Simulation summary

[r2SCAN] beta-MgO4S: average volume per atom = 11.4 A^3/atom; vs experimental value: volume 11.35 Å³/atom (diffraction)
[PBEsol] tetragonal Cu2Pt9Ti (#139), I4/mmm order with 56% unlike pairs: average volume per atom = 14.4 A^3/atom
[PBE] orthorhombic ErFe2Mn4Sn6 (#35): average volume per atom = 17.7 A^3/atom
[r2SCAN+D4] LiAgSe (P63/mmc): average volume per atom = 19.1 A^3/atom
[r2SCAN] orthorhombic Ni6TaV (#25): average volume per atom = 11.5 A^3/atom
[HSE06+D3] orthorhombic AsSeSn (#52): average volume per atom = 27.1 A^3/atom